CuAu-I-type MnPt, at 300 K by DFT (r2SCAN) (remark: metallic, and in good metals electrons carry most of the heat; the lattice part leaves out scattering by electrons, so may be too high) -> κ_e at 300 K (Wiedemann–Franz, PBEsol) 67 W/(m·K), phononic part of the thermal conductivity for heat flow along the crystallographic a axis 11 W/(m·K), lattice thermal conductivity κ_l in the b direction 11 W/(m·K), κ_L,c 11 W/(m·K)
AlHfPd2 (space group P63/mmc) by DFT (r2SCAN) (remark: metallic, and in good metals electrons carry most of the heat) -> electronic thermal conductivity κ_e at 300 K estimated using the Wiedemann-Franz law 33 W/(m·K), K/μ 2.85, speed of longitudinal sound waves 4.86 km s⁻¹, transverse acoustic velocity 2.38 km s⁻¹, average acoustic velocity 2.67 km s⁻¹, Debye temperature 310 K, minimum lattice thermal conductivity κ_min 0.82 W/(m·K); vs measured: AlHfPd2 (Fm-3m): Debye temperature 182 K (polycrystal, calorimetric, T³ term of the low-temperature heat capacity)
Al7Sr2Zn (space group P-4m2) by DFT (r2SCAN) (remark: metallic, and in good metals electrons carry most of the heat) -> electronic thermal conductivity κ_e at 300 K estimated using the Wiedemann-Franz law 39 W/(m·K), K/μ 1.59, speed of longitudinal sound waves 5.72 km s⁻¹, transverse acoustic velocity 3.34 km s⁻¹, average acoustic velocity 3.71 km s⁻¹, Debye temperature 395 K, minimum lattice thermal conductivity κ_min 0.88 W/(m·K)
Hg4Pt (space group Im-3m) by DFT (r2SCAN) (remark: metallic, and in good metals electrons carry most of the heat) -> electronic thermal conductivity κ_e at 300 K estimated using the Wiedemann-Franz law 35 W/(m·K), K/μ 2.16, speed of longitudinal sound waves 3.04 km s⁻¹, transverse acoustic velocity 1.63 km s⁻¹, average acoustic velocity 1.82 km s⁻¹, Debye temperature 185 K, minimum lattice thermal conductivity κ_min 0.41 W/(m·K)
AuIr2Mg6 (space group P-3m1) by DFT (r2SCAN) (remark: metallic, and in good metals electrons carry most of the heat) -> electronic thermal conductivity κ_e at 300 K estimated using the Wiedemann-Franz law 41 W/(m·K), K/μ 3.13, speed of longitudinal sound waves 4.00 km s⁻¹, transverse acoustic velocity 1.89 km s⁻¹, average acoustic velocity 2.13 km s⁻¹, Debye temperature 247 K, minimum lattice thermal conductivity κ_min 0.66 W/(m·K)